First-principles data

Calculations on GaSe, doped with 10^20 cm⁻³ Mg, grown at 600 °C with anion share 0.8 with VASP (PBEsol with hybrid band edges) yield a common logarithm of the number of holes per cubic centimeter of 14.54, an acceptor level E_A of 0.225 eV and a decimal logarithm of the compensation charge density in cm⁻³ of 19.79.
Calculations on Li2MnF5 (space group C2/c) with PBE+U yield a maximum local spin moment of 3.830 Bohr magnetons.
With PBE, we obtain for Ni₃Co₄Tm₃B₂ (space group No. 160) a density of 10.13 g/cm³ and a density of states at the Fermi level of 0.74 per eV per atom.
With r2SCAN, we obtain for CdSmCsTe₃ (space group No. 63) a V/N of 39 A^3/atom. In experiments on it, the volume is 37.87 Å³/atom (293 K, diffraction).
With PBE, we obtain for cubic PbZrO3 (space group Pm-3m) (started as Pmmm) a computed smallest direct gap of 2.450 eV.
Calculations on Bi₂SnCd₂ (space group No. 164) with r2SCAN yield a net magnetic moment μ of 0.0 μ_B/atom.
With r²SCAN+rVV10, we obtain for epsilon-dititanium nitride a V/N of 12 A^3/atom. When it is measured, the volume is 12.37 Å³/atom (diffraction).
Calculations on CuPt (space group No. 194) with r2SCAN yield a D(E) averaged from about 0.2 eV below to about 0.2 eV above E_F of 1.165 states/eV per atom, a mean Fermi velocity ⟨v_F⟩ of 2.763 10⁵ m/s, a polarization-averaged intraband plasma energy of 5.342 eV, a ħω_p,ab of 5.010 eV, a ħω_p,c of 5.951 eV and a mean ρ_0 × λ over crystal directions of 7.684 10⁻¹⁶ Ω m².